{"formula": "SrMo2O5(SeO3)2", "sg": "P-1", "xc": "r²SCAN+rVV10 shifted to the HSE06 gap", "refractive index along a* (λ = 589 nm)": 2.00, "principal index of refraction at λ = 589 nm with vibration direction 4° from c": 2.17, "n (λ = 589 nm, E at 3° to b)": 2.21}
{"formula": "sulvanite-type copper tantalum selenide", "sg": "#215", "xc": "r2SCAN", "remark": "signs depend on the cell's orientation", "piezoelectric matrix element d14 (strain-charge form) [pC/N]": -5.5}
{"formula": "CuPt-ordered In0.5Ga0.5Sb", "xc": "r²SCAN+rVV10", "dNN(Ga–Sb) [Å]": 2.64, "dNN(In–Sb) [Å]": 2.78}
{"formula": "La4Ni3Au", "sg": "#25", "xc": "r2SCAN", "bulk elastic modulus [GPa]": 62}
{"formula": "La2HgO2Te2", "sg": "P42/nmc", "case": "interstitial H", "xc": "r²SCAN, against HSE06's band edges", "donor transition level below the conduction band minimum [eV]": 0.38, "acceptor ionization energy [eV]": 1.15, "depth of the deepest CTL from the closest band edge [eV]": 0.38, "formation energy of interstitial H⁺ with the Fermi level at the valence band maximum [eV]": 0.70}
{"formula": "Ca2CrF6", "sg": "P42/mnm", "xc": "r²SCAN + SOC", "orbital moment of Cr for c-axis magnetisation [μB]": -0.026}
{"formula": "CaAl4As4Se", "sg": "R3m", "xc": "B3PW91", "calculated electronic band gap [eV]": 2.33}
{"formula": "RaGa2As2O7", "sg": "#155", "xc": "HSE06", "calculated lowest direct bandgap [eV]": 5.61, "calculated Eg (with SOC) [eV]": 5.47, "calculated direct gap Eg,dir with spin-orbit coupling included [eV]": 5.60}
{"formula": "SrLaMnSbO6", "sg": "#7", "xc": "r²SCAN+U", "magnetic transition temperature (MFA) [K]": 30, "TCW [K]": -77}
{"formula": "Pd2Ge", "sg": "P4/nmm", "xc": "SG4", "mean atomic volume [Å³/atom]": 15.1}
{"formula": "LiLa2FeO6", "sg": "#148", "xc": "r2SCAN", "calculated electronic band gap [eV]": 1.48}
{"formula": "rutile-type iron(II) fluoride", "xc": "r²SCAN+U", "average Bader volume of Fe [Å^3]": 9.8, "average Bader volume of F [Å^3]": 13.5}
{"formula": "CsAuZnTe2", "sg": "#67", "xc": "r²SCAN+D4", "mean atomic volume [Å³/atom]": 34.3}
{"formula": "calcium tungstate", "sg": "#88", "case": "under 3 GPa pressure", "xc": "r²SCANh", "mean atomic volume [Å³/atom]": 12.6, "experiment": "CaWO4 (I41/a) at ambient pressure: volume 13.04 Å³/atom (298 K, diffraction)"}
{"formula": "Bi3O5", "sg": "#2", "xc": "r²SCAN + SOC", "remark": "The undoped crystal's own electrons and holes change the coefficient by 10 μV/K or more up to 10¹⁸ per cm³ at 900 K, and the second set's often at heavier doping and lower temperature too. Those values hang on the gap, and on giving electrons and holes the same relaxation time. r2SCAN usually makes a gap too narrow. HSE06 gives these bands a gap of 2.10 eV", "undoped electrical conductivity over relaxation time along the best-conducting direction at 900 K [×10¹⁸ per Ω m s]": 0.0041, "intrinsic conductivity per relaxation time σ/τ at 900 K along the second most conductive axis [×10¹⁸ per Ω m s]": 0.0011, "lowest principal conductivity over scattering time at 900 K without doping [×10¹⁸ per Ω m s]": 0.00046}
{"formula": "Sr3CaMn2O5S2", "sg": "#119", "case": "T = 600 K", "xc": "r2SCAN", "3rd-order/2nd-order force ratio in percent for thermal displacements with classical statistics": 23, "four-phonon scattering as a percentage of all scattering of heat-carrying phonons": 17, "tunnelling contribution as a percentage of thermal conductivity": 22}
{"formula": "Sr2Pd9Al16", "sg": "#71", "xc": "r2SCAN", "remark": "metallic, and in good metals electrons carry most of the heat", "B/G": 2.11, "longitudinal acoustic velocity [km s⁻¹]": 5.62, "transverse sound velocity [km s⁻¹]": 3.03, "average speed of sound [km s⁻¹]": 3.38, "characteristic Debye temperature Θ [K]": 391, "κ_min [W m-1 K-1]": 0.98}
{"formula": "Fm-3m Rb2PtCl6(111) on Fm-3m SrF2(111)", "xc": "r²SCAN+rVV10 with HSE06 band edges", "VBM of Rb2PtCl6 relative to SrF2 [eV]": 1.69, "CBM of Rb2PtCl6 relative to SrF2 [eV]": -4.36}
{"formula": "CsCdMnCl6", "sg": "C2", "xc": "r²SCAN + SOC", "anisotropy constant K [MJ/m³]": 0.24, "magnetic anisotropy energy (MAE) [meV per magnetic atom]": 0.42, "total spin magnetisation (μ₀M_spin) [T]": 0.16}
{"formula": "bismuth oxide", "sg": "#14", "xc": "r2SCAN", "formation energy [eV per atom]": -1.27, "experiment": "Bi2O3 (monoclinic, P21/c): formation enthalpy -1.19 eV/atom (298 K)"}
{"formula": "Sr2Bi2O2Te3", "sg": "#12", "case": "negative charge carriers (e⁻)", "xc": "HSE06 + SOC", "S at carrier concentration 1e+19 cm⁻³ and T = 900 K [μV K⁻¹]": -514, "S at carrier concentration 1e+20 cm⁻³ and T = 900 K [μV K⁻¹]": -330, "S at carrier concentration 1e+21 cm⁻³ and T = 900 K [μV K⁻¹]": -143}
{"formula": "CdZnInAlAs2S2", "sg": "P21", "xc": "r2SCAN", "ρ [g cm⁻³]": 4.65, "energy relative to competing phases [meV/atom]": 33, "cohesive energy [eV per atom]": 3.21}
{"formula": "Cu2MoSe4", "sg": "#121", "case": "negative charge carriers (e⁻)", "xc": "r²SCAN + SOC", "remark": "The undoped crystal's own electrons and holes change the coefficient by 10 μV/K or more up to 10¹⁹ per cm³ at 900 K, and the second set's often at heavier doping and lower temperature too. Those values hang on the gap, and on giving electrons and holes the same relaxation time. r2SCAN usually makes a gap too narrow. HSE06 gives these bands a gap of 1.51 eV", "S at carrier concentration 1e+18 cm⁻³ and T = 300 K [μV K⁻¹]": -628, "S at carrier concentration 1e+19 cm⁻³ and T = 300 K [μV K⁻¹]": -431, "S at carrier concentration 1e+20 cm⁻³ and T = 300 K [μV K⁻¹]": -245, "S at carrier concentration 1e+21 cm⁻³ and T = 300 K [μV K⁻¹]": -95}
{"formula": "langasite-type BTGS", "xc": "the RPA on formation and cohesion (on r²SCAN's orbitals)", "cohesive energy in the random-phase approximation [eV per atom]": 5.77, "RPA-calculated E_form [eV per atom]": -2.94}
{"formula": "Lu4CS2", "sg": "Cmmm", "xc": "optB88-vdW", "calculated electronic band gap [eV]": 0.00}
{"formula": "Sr3PbNiO6", "sg": "R-3c", "xc": "r²SCAN+U", "bulk elastic modulus [GPa]": 110}
{"formula": "FeCoPt", "sg": "P63/mmc", "xc": "r²SCAN + SOC", "anisotropy constant K [MJ/m³]": -10.9, "magnetic anisotropy energy (MAE) [meV per magnetic atom]": -1.3, "total spin magnetisation (μ₀M_spin) [T]": 1.56}
{"formula": "C7H8O2Te", "sg": "P-1", "xc": "r²SCAN+D3(BJ)", "calculated lowest direct band-gap energy E_dir [eV]": 2.228}
{"formula": "CsCl-type Mg0.5Hg0.5", "xc": "r2SCAN", "volume-normalized absorption cross section of a small nanosphere in water (400–700 nm) [μm²/μm³]": 15, "volume-normalized absorption cross section of a small nanosphere in water (700–1350 nm) [μm²/μm³]": 0.59}
{"formula": "CsNpCl6", "sg": "#166", "xc": "r²SCAN+rVV10", "energy separation to the next valence band of the same spin [eV]": 0.30}
{"formula": "In0.1429Ga0.1429Zn0.1429O0.5714 glass", "case": "Se_In center, mean over sites, Fermi level at the valence band's top, against trigonal Se and tetragonal In", "xc": "r2SCAN", "remark": "the same calculation in HSE06 failed its lab check; a learned potential made the glass", "ΔEf (charge state +3) [eV]": 1.99, "ΔEf (charge state +2) [eV]": 2.30, "ΔEf (charge state +1) [eV]": 2.02, "ΔEf (charge state 0) [eV]": 4.32}
{"formula": "WSeTe/molybdenum sulfide selenide van der Waals heterostructure", "xc": "r²SCAN+rVV10 with HSE06 band edges", "CBM of WSeTe relative to MoSeS [eV]": 1.08}